{"compound": "CaSc2S4", "space_group": "Pnma, orthorhombic", "method": "r²SCAN + SOC", "Seebeck coefficient Sa of the undoped material at 900 K [μV K⁻¹]": 555, "Seebeck coefficient Sb of the undoped material at 900 K [μV K⁻¹]": -641}
{"compound": "MnZn", "space_group": "P4/nmm, tetragonal", "method": "DFT (r2SCAN)", "cell volume per atom [Å³/atom]": 14, "experiment": "MnZn (Pm-3m): volume = 14.47 Å³/atom (diffraction)"}
{"compound": "C16H15CdClN2O2S", "space_group": "P-1", "system": "(10-1) surface, ending in H over H (out of CH2), S, C, half a plane of C, H, CH (out of CH2), CH and C", "method": "r²SCAN+rVV10", "surface energy per unit area [J m-2]": 0.2}
{"compound": "Ca2CoF6", "space_group": "P21/c", "method": "r²SCAN+U", "root-mean-square displacement of Ca along one axis at 0 K [Å]": 0.050, "root-mean-square displacement of Co along one axis at 0 K [Å]": 0.044, "root-mean-square displacement of F along one axis at 0 K [Å]": 0.065}
{"compound": "ScGa2", "space_group": "I41/amd", "method": "DFT (r2SCAN)", "3d orbital population per Sc atom (occupied states)": 2.0, "Sc 3d-band center vs. EF (occupied states) [eV]": -1.72, "4s orbital population per Ga atom (occupied states)": 1.1, "Ga 4s-band center vs. EF (occupied states) [eV]": -6.12, "4p orbital population per Ga atom (occupied states)": 2.1, "Ga 4p-band center vs. EF (occupied states) [eV]": -3.05}
{"compound": "ordered K0.5Li0.5BaB6Se", "space_group": "C2221, orthorhombic", "method": "DFT (r2SCAN)", "enthalpy of formation [eV per atom]": -0.7}
{"compound": "BaCmCl5", "space_group": "C2/c, monoclinic", "method": "r²SCAN+rVV10", "Cm-site μ_spin magnitude (incl. SO coupling) [μ_B]": 6.55, "total spin magnetic moment with spin-orbit coupling [μB per formula unit]": 6.84}
{"compound": "Sr2AgBiO6", "space_group": "P21/c", "method": "DFT (r2SCAN)", "EFG tensor eigenvalue Vzz for Ag [×10²¹ V/m²]": -2.11, "asymmetry parameter η of the Ag EFG tensor": 0.70, "EFG tensor eigenvalue Vzz for Sr [×10²¹ V/m²]": 5.67, "asymmetry parameter η of the Sr EFG tensor": 0.83, "magnitude of the Sr quadrupole coupling constant [MHz]": 41.8, "highest zero-field quadrupole resonance frequency of the Sr nuclei [MHz]": 6.57}
{"compound": "P42/mnm MoO2(100) on I-42d CuGaSe2(103)", "method": "r²SCAN+rVV10", "d_min (film–substrate) [Å]": 1.88, "interface dipole potential step ΔV [eV]": 0.59}
{"compound": "Sr2Pt3Sb4", "space_group": "P-4m2, tetragonal", "method": "WC", "DOS within ~0.2 eV of EF [states/eV per atom]": 0.431}
{"compound": "CaRu6P4", "space_group": "P-6m2, hexagonal", "method": "DFT (r2SCAN)", "ρλ figure of merit along the worst transport axis [×10⁻¹⁶ Ω m²]": 27.5}
{"compound": "orthorhombic Bi2SiO5", "space_group": "Cmc21, orthorhombic", "system": "As at the Si position (As_Si), growth conditions giving the lowest defect formation energy", "method": "r²SCAN with HSE06 band edges", "defect formation energy at the valence band maximum (q = +1) [eV]": -1.48, "defect formation energy at the valence band maximum (q = 0) [eV]": 1.62, "defect formation energy at the valence band maximum (q = -1) [eV]": 3.39}
{"compound": "alpha-GeSe", "space_group": "Pnma, orthorhombic", "system": "N at the Se position (N_Se)", "method": "hybrid DFT (HSE06)", "FWHM at 300 K of the luminescence from electron capture by a centre of charge 0 [eV]": 0.34}
{"compound": "Mn5Sn7", "space_group": "I4mm, tetragonal", "system": "(100) face, terminated by half a plane of Sn over half a plane of Mn and Mn", "method": "DFT (r2SCAN)", "electron work function [eV]": 4.3}
{"compound": "Rb3Be2PaO6", "space_group": "P-3m1, trigonal", "method": "DFT (r2SCAN)", "calculated smallest direct gap [eV]": 3.31, "calculated fundamental gap including spin–orbit effects [eV]": 3.32}
{"compound": "CoPd5Se12", "space_group": "C2/m", "method": "r²SCAN+rVV10", "average Bader charge of Co [e]": 0.57, "average Bader charge of Pd [e]": 0.29, "average Bader charge of Se [e]": -0.17}